Simulation summary

LiOsWO6 in P-421m / r2SCAN+U / largest atomic moment 1.10 μB / magnetisation 0.00 T / lead of parallel spins over the best other order -192 meV per magnetic atom
BaB2S4 in I422 / r2SCAN meta-GGA / density 3.16 g/cm³ / energy above competing phases 31 meV/atom / cohesive energy 4.87 eV/atom
GaAl3O6 in Cm / GLLB-SC / hole mass (harmonic mean over directions) 3.902 m_e
beta-LiAlO2 / DFT (PBE) / magnetic moment 0.00 μB per atom
ZrSn3S8 in C2/m, sheet, 1 layer / r2SCAN+D3(BJ) / cleavage energy 0.29 J/m²
Ti3FeB5 in Cmcm / r2SCAN meta-GGA / density 5.02 g/cm³ / energy above competing phases 16 meV/atom / cohesive energy 6.47 eV/atom / states at Fermi level 0.23 per eV per atom
TaNbCN in R3m, (11-20) surface, film thickness 9.4 Å / DFT (PBEsol) / work function 3.96 eV
Hf2TeO6 in P21 / r2SCAN meta-GGA / density 8.13 g/cm³ / energy above competing phases 72 meV/atom / cohesive energy 6.39 eV/atom
MnWMoO7 in R3 / r2SCAN+U / density 3.73 g/cm³ / energy above competing phases 73 meV/atom
NaCl-type SrO, -1% equibiaxial strain in (111) / DFT (PBEsol) / calculated smallest direct gap 3.201 eV; vs observed: unstrained SrO (NaCl type, Fm-3m): smallest direct gap = 5.79 eV (single crystal, 2 K, direct gap at X point)
RhPd in P63/mmc, no spin / r2SCAN meta-GGA / bulk modulus 232 GPa; vs observed: Rh0.5Pd0.5 (fcc solid solution, Fm-3m): bulk modulus = 223 GPa (300 K, synchrotron XRD in diamond anvil cell)
LaLuF6 in P-6 / r2SCAN meta-GGA / electronic permittivity by r2SCAN 2.43
BaCaGe2O6 in P4/mmm / DFT (PBE) (remark: doubtful: it includes the strain energy of another functional's geometry) / formation energy -2.20 eV per atom
demartinite (K2SiF6) / HSE06 hybrid DFT / calculated least direct gap 9.97 eV; vs observed: K2SiF6 (Fm-3m): optical gap = 9.6 eV (powder, 7.3 K, exciton peak in synchrotron VUV luminescence excitation spectrum)
AlPO4 in P63mc / DFT (PBE) / magnetic moment 0.00 μB per atom
FeTiTa2O8 in P2 / DFT (PBE) / density 7.25 g/cm³ / energy above competing phases 50 meV/atom / cohesive energy 6.84 eV/atom